Simulation summary

1. (NH4)2NaInF6 [Fm-3m]: HSE06 calculated smallest direct band-gap energy E_g,dir 7.64 eV, calculated E_g^SOC 7.57 eV
2. K2Mn3(SO4)3(OH)2·2H2O [Cmc21]: HSE06 calculated smallest direct band-gap energy E_g,dir 5.09 eV
3. Sn3Se5 [P21/m]: r2SCAN+rVV10 calculated smallest direct band-gap energy E_g,dir 0.28 eV
4. MnFe4NSe4 [P2/c]: r2SCAN calculated smallest direct band-gap energy E_g,dir 0.43 eV
5. zinc blende CdO: HSE06 calculated smallest direct band-gap energy E_g,dir 0.99 eV, calculated E_g^SOC 0.97 eV, calculated direct band gap with SOC 0.97 eV; vs expt.: CdO (Fm-3m): smallest direct gap 2.28 eV (100 K, thermoreflectance), optical gap 2.3 eV (direct)
6. KAuPSeS2 [C2/m]: HSE06 calculated smallest direct band-gap energy E_g,dir 2.25 eV, calculated E_g^SOC 2.12 eV, calculated direct band gap with SOC 2.16 eV
7. Ag2InGaSe2S2 [C2]: HSE06 calculated smallest direct band-gap energy E_g,dir 1.56 eV
8. Ag2CdSiSeS3 [Cm]: r2SCAN calculated smallest direct band-gap energy E_g,dir 1.37 eV